- KAcS₂ in I4₁/amd: HSE06 calculated energy band gap 3.50 eV
- BeCd₃S₄ in P-43m: PBEsol V/N 21.6 Å³/atom
- Rb₄ScPu₃S₈ in R-3m: r²SCAN+rVV10 nearest-neighbour bond length d(Sc–S) 2.66 angstrom, nearest-neighbour bond length d(Pu–S) 2.79 angstrom, nearest-neighbour bond length d(Rb–S) 3.28 angstrom
- CaAgAl₃ in I4mm: r2SCAN CIE 1976 lightness 80, CIELAB red-green coordinate a* 4, CIELAB b* (+ yellow, − blue) -2, chroma (C*ab) 4
- ordered Ta₀.₅Nb₀.₅N in P321, arsenic substitutional on nitrogen (next to 2 Nb and 3 Ta), 1 in every 18 substituted: r²SCAN+SOC electronic DOS in a window of about ±0.4 eV centered on the Fermi energy 0.145 states/eV per atom
- C11b TaNi₂: PBEsol crystallographic density Dx 12.93 g/cm^3, average nearest-neighbour interatomic distance 2.570 angstrom, unit-cell edge length a 3.136 angstrom, unit-cell edge length c 7.789 angstrom, average distance from the Ni site to its 12 nearest neighbors 2.669 angstrom; vs expt.: a = 3.154, c = 7.905 Å (diffraction)
- Sr₄OBr₆ in P6₃mc: r²SCAN+rVV10 root-mean-square displacement of Sr along one axis at 0 K 0.046 angstrom, root-mean-square displacement of O along one axis at 0 K 0.060 angstrom, root-mean-square displacement of Br along one axis at 0 K 0.051 angstrom
- TaPdPt₂ in Pmmn: anisotropic Eliashberg theory in r²SCAN anisotropic Eliashberg Tc (r2SCAN) 0.0 K
- Si₀.₆₄Al₀.₂₇Ti₀.₀₉O₁.₈₆₅ glass: r²SCAN+rVV10 (remark: a learned potential made the glass) specific heat capacity in the harmonic approximation at 500 K 0.961 J/(g K), specific heat capacity in the harmonic approximation at 600 K 1.02 J/(g K)
- NaLiPbGeS₄ in I-4: r2SCAN formation energy from the elements -0.93 eV/atom
- CsFeAlH₆ in P312: r2SCAN absolute value of the nuclear quadrupole coupling constant of hydrogen 0.061 MHz, maximum hydrogen nuclear quadrupole resonance (NQR) frequency 0.059 MHz
- Zr₀.₇₅Ba₀.₂₅OxNy glass (N/(N+O) = 0.13): r²SCAN+rVV10 (remark: a learned potential made the glass) specific heat capacity in the harmonic approximation at 100 K 0.179 J/(g K), specific heat capacity in the harmonic approximation at 150 K 0.263 J/(g K), specific heat capacity in the harmonic approximation at 200 K 0.326 J/(g K), specific heat capacity in the harmonic approximation at 250 K 0.371 J/(g K), specific heat capacity in the harmonic approximation at room temperature 0.403 J/(g K), specific heat capacity in the harmonic approximation at 400 K 0.443 J/(g K)
- ScIn₂CrO₆ in R3, tin substitutional on chromium, 1 in every 4 substituted: HSE06 (remark: doubtful: the moment doesn't fit the electron count, so bands are partly filled on this k-mesh) calculated widest DOS gap near the Fermi level EF 2.908 eV, calculated HOMO-LUMO gap 0.000 eV, net magnetic moment of the simulation cell (spin only) 9 μB, maximum spin magnetic moment on a single atom 2.637 μB
- Mn₂FeTaO₆(01-15) surface in R3: r2SCAN (remark: may be polar) surface energy per unit area 1.22 J/m2
- AlCrAsO6 in P-31c: r²SCAN+U ħω_p 1.65 eV, vF,rms 2.10 ×10⁵ m/s, bulk resistivity × electron mean free path 41.2 ×10⁻¹⁶ Ω m², minimum plasma energy ħω_p 1.20 eV, largest principal plasma frequency 2.30 eV, resistivity–mean free path product along the best axis 23.6 ×10⁻¹⁶ Ω m²
- ordered Mg₀.₅Cd₀.₅Se in P-4m2, bismuth substitutional on selenium, 1 in every 16 substituted: r2SCAN unit-cell edge length a 4.284 angstrom, unit-cell edge length c 6.112 angstrom, doped-site bond distance d_avg, averaged over the 4 nearest neighbours 2.841 angstrom, relative change in mean atomic volume 1.891 %
- stannite Cu₂ZnSiTe₄(101) surface in I-42m, outermost layer half a layer of Zn, subsurface Te: r²SCAN+rVV10 surface energy γ̄ (mean of top and bottom surfaces) 0.55 J/m2, average of the principal surface stresses (mean of both faces, tension positive) 0.0 N/m
- TlCuO in I-4m2, temperature: 600, bands: hse06, carriers: electrons, doping: 19: strained cells' stresses (r²SCAN+U) longitudinal elastic constant supplied to AMSET 45 GPa
- V9O17 in P-1: r²SCAN+U spontaneous magnetization 0.49 T
- Ba₃As₁₄ in P2₁/c, barium vacancy, crystallographic site 4e at (0.18, 0.16, 0.37), synthesis conditions most favoring the defect: r²SCAN+rVV10 with HSE06 band edges (remark: further charges may be stable) energy of defect formation with the Fermi level at the gap centre 1.48 eV
- Ca2Pt2Si in Fdd2: r2SCAN bulk modulus B0 85 GPa
- La₂Rh₄FeNiB₂ in I4/mmm: rev-vdW-DF2 calculated energy band gap 0.00 eV
- Si2Te3S in Cm: r²SCAN + spin-orbit coupling (remark: The undoped crystal's own electrons and holes change the coefficient by 10 μV/K or more up to 10¹⁹ per cm³ at 900 K, and the second set's often at heavier doping and lower temperature too. Those values hang on the gap, and on giving electrons and holes the same relaxation time. r2SCAN usually makes a gap too narrow. HSE06 gives these bands a gap of 1.38 eV) thermopower S (undoped, T = 600 K) -400 μV K⁻¹, thermopower S (undoped, T = 900 K) -305 μV K⁻¹
- Sr₂UAmO₆ in P2₁/c: r²SCAN+U mean atoms-in-molecules (AIM) charge on Sr 1.61 e, mean atoms-in-molecules (AIM) charge on U 2.75 e, mean atoms-in-molecules (AIM) charge on Am 2.06 e, mean atoms-in-molecules (AIM) charge on O -1.34 e